* KYSnS4 (space group P21): HSEsol cell volume per atom 26.7 Å³/atom
* antiperovskite Mn4N (space group Pm-3m): r2SCAN cell volume per atom 12.5 Å³/atom; vs measured: volume = 11.57 Å³/atom (diffraction)
* tetragonal Zr4GeP (space group P4/mcc): r2SCAN cell volume per atom 19.2 Å³/atom
* double perovskite WCa3O6: BLYP cell volume per atom 13.5 Å³/atom; vs measured: volume = 12.91 Å³/atom (diffraction)
* P4Se2S3 (space group C2/c): rev-vdW-DF2 cell volume per atom 23.2 Å³/atom
* tetragonal Ga5PtU (space group P4/mmm): r2SCAN cell volume per atom 18.1 Å³/atom
* B2 AlFe, [110] axis strained uniaxially by +2%: PBEsol cell volume per atom 11.6 Å³/atom; vs measured: unstrained AlFe (Pm-3m): volume = 12.32 Å³/atom (diffraction)
* tetragonal PtFe2Ta (space group I-4m2): PBEsol cell volume per atom 13.5 Å³/atom
* orthorhombic MoTi2Ge6 (space group C222), -0.5% (001) biaxial strain: r²SCAN+SOC cell volume per atom 15.3 Å³/atom
* tetragonal Al3CuP2Se2 (space group P-4m2): r²SCAN+rVV10 cell volume per atom 20.9 Å³/atom
* HgZnSeTe (space group Cc): PET-OMAD-S (machine-learned potential) cell volume per atom 28.0 Å³/atom
* TiTc (space group Pm-3m): r2SCAN cell volume per atom 14.8 Å³/atom; vs measured: volume = 15.04 Å³/atom (diffraction)
* cubic PtMn3 (space group Pm-3m), UUD spin structure: r2SCAN (remark: doubtful) cell volume per atom 14.5 Å³/atom
* Tl4OBr2 (space group P21/m): r²SCAN+rVV10 cell volume per atom 29.6 Å³/atom
* tetragonal Mg3AuPt2 (space group P4/mmm), external pressure of 3 GPa: vdW-DF-C09 cell volume per atom 15.8 Å³/atom
* orthorhombic CuOsLa2Si4 (space group Amm2): PBEsol cell volume per atom 18.5 Å³/atom